formula & symmetry & system & lab value & functional & calculated VBM–CBM gap [eV] \\
\hline
Sr$_2$Zn$_2$In$_2$Cd$_3$Ga & C2 & - & - & HSE06 & 0.00 \\
NaAlP$_2$Se$_6$ & C2 & - & - & r2SCAN+D3(BJ)-ATM & 2.37 \\
double perovskite strontium aluminum niobate & - & - & - & GW (G₀W₀@r2SCAN) & 5.10 \\
MgBe$_2$N$_2$ & P$\bar{3}$m1 & - & - & HSE06 & 5.40 \\
SnAs$_2$ & Pbam & - & - & HSE06 & 0.78 \\
CsFeO$_2$ & P4$_2$/ncm & - & - & r2SCAN+U & 3.27 \\
SrBi$_2$O$_6$ & P$\bar{3}$1m & on the r2SCAN structure & optical gap = 2.0 eV (diffuse reflectance) & GLLB-SC & 3.33 \\
KHSe$_3$(001) & P$\bar{1}$ & 12.6 Å film & - & HSEsol & 1.78 \\
Al2SeSCl2 & Pm & -1.2% uniaxial strain along [010] & - & r2SCAN+D4 & 4.12 \\
C$_9$H$_8$BrNO$_2$ & P$\bar{1}$ & at 2 GPa & - & r2SCANh & 2.52 \\
NbPt$_5$ & P2/m & - & - & HSE06 & 0.00 \\
CaAgSiGe$_2$ & I4mm & - & - & AM05 & 0.00 \\
Cs2RhBr5 & I4mm & - & - & HSE06 & 2.04 \\
Cs$_2$TlInTe$_2$ & Pm & 2 + 2 superlattice & - & PBEsol & 1.23 \\
Ge$_2$S$_5$ & P$\bar{1}$ & - & - & r2SCAN+rVV10 & 2.18 \\
CsSn2(AsO4)3 & R-3 & - & - & HSE06 & 4.44 \\
β-trilithium phosphate & - & -1% uniaxial strain along [100] & unstrained Li3PO4 (Pnma): optical gap = 8.16 eV (single crystal, 293 K, optical absorption edge at K = 100 cm-1) & TPSSh & 7.35 \\
BaCaAsH & P6$_3$mc & - & - & HSE06 & 2.39 \\
calcite-type ferric borate & R$\bar{3}$c & on the r2SCAN+U structure & - & HLE17 & 1.75 \\
AcIn$_2$PuTe$_4$ & P2/m & - & - & HSE06 & 0.83 \\
FeCoBe$_4$ & F$\bar{4}$3m & - & - & r²SCAN & 0.00 \\
GaO & Imm2 & +1% uniaxial strain along [010], other dimensions held & - & PBEsol & 1.39 \\
MgScAu$_2$Si$_2$ & P$\bar{6}$m2 & - & - & OFR2 & 0.00 \\
NiCuGa & Amm2 & - & - & HSE06 & 0.00 \\
Cu$_2$AgAu & P2/m & on the lattice of Pd2AgAu & - & HSE06 & 0.00 \\
PdSiS$_3$ & C2/m & - & - & HSE06 & 2.33 \\
Fr$_3$Hg$_2$F$_9$ & P$\bar{3}$m1 & - & - & r²SCAN & 0.20 \\
In$_7$AlAs$_8$ & F$\bar{4}$3m & - & - & HSE06 & 0.70 \\
SrCd2As2 & P-3m1 & - & - & G0W0 with spin-orbit coupling & 0.91 \\
Ag2CdSnSeSTe2 & Cm & - & - & AM05 & 0.00 \\
Mg$_8$Rh$_2$Bi$_3$ & Cmmm & - & - & r²SCAN & 0.00 \\
Ag$_2$F$_5$ & P$\bar{1}$ & - & - & HSE06 & 1.94 \\